Calculations on Sr3BiCuSnTe6 [P63] with r²SCAN yield a net spin moment of 0.0 μ_B/atom.
Calculations on CdTeO3 [#62] with r2SCAN+rVV10 yield a net spin moment of 0.0 μ_B/atom.
Calculations on GdAg4In2 [#139] with r²SCAN yield a net spin moment of 0.0 μ_B/atom.
With r²SCAN, we obtain for ZrSiSb [#62] a net spin moment of 0.0 μ_B/atom.
Calculations on Na5Ti2Cl12 [P-3] with r2SCAN+rVV10 (remark: the magnetic order is undecided) yield a net spin moment of 0.0 μ_B/atom.
Calculations on BaTaO3 [#221] with r2SCAN+rVV10 yield a net spin moment of 0.0 μ_B/atom.
Calculations on K2Mo2O7 [#14] with r2SCAN+rVV10 yield a net spin moment of 0.0 μ_B/atom.
Calculations on Heusler Cu2MnSn with r²SCAN yield a net spin moment of 1.0 μ_B/atom. Experiment gives it a saturation moment per atom of 1.028 μB (saturation magnetisation).
With r²SCAN, we obtain for BaMnRuP2 [#123] a net spin moment of 0.0 μ_B/atom.
Calculations on PbMn2ThO6 [#26] with r2SCAN+rVV10 yield a net spin moment of 0.8 μ_B/atom.
With r²SCAN, we obtain for PbCdOCl2 [#62] a net spin moment of 0.0 μ_B/atom.
Calculations on ScCo2Be3 [#191] with r²SCAN yield a net spin moment of 0.0 μ_B/atom.
With r²SCAN, we obtain for Lu2Mg5S8 [#71] a net spin moment of 0.0 μ_B/atom.
Calculations on AcMg2PdSi [#139] with r²SCAN yield a net spin moment of 0.0 μ_B/atom.
With r²SCAN, we obtain for CaRh2As2 [P3221] a net spin moment of 0.0 μ_B/atom.
Calculations on natisite-type Li2TiGeO5 with r2SCAN+rVV10 yield a net spin moment of 0.0 μ_B/atom.
With r²SCAN, we obtain for ScRh3C [#221] a net spin moment of 0.0 μ_B/atom.
Calculations on K4Ta6O17 [#65] with r²SCAN yield a net spin moment of 0.0 μ_B/atom.
Calculations on CdZnGe2O6 [R3] with r²SCAN yield a net spin moment of 0.0 μ_B/atom.
With r²SCAN, we obtain for MgHfSb [P4/nmm] a net spin moment of 0.0 μ_B/atom.
Calculations on LiFe2F6 [#149] with r2SCAN+U (remark: the magnetic order is undecided) yield a net spin moment of 0.0 μ_B/atom.
Calculations on Ba2TiO4 [Cmcm] with r²SCAN yield a net spin moment of 0.0 μ_B/atom.
Calculations on In2Se5 [#87] with r²SCAN yield a net spin moment of 0.0 μ_B/atom.
With r²SCAN, we obtain for Rb2NbVO6 [#20] a net spin moment of 0.0 μ_B/atom.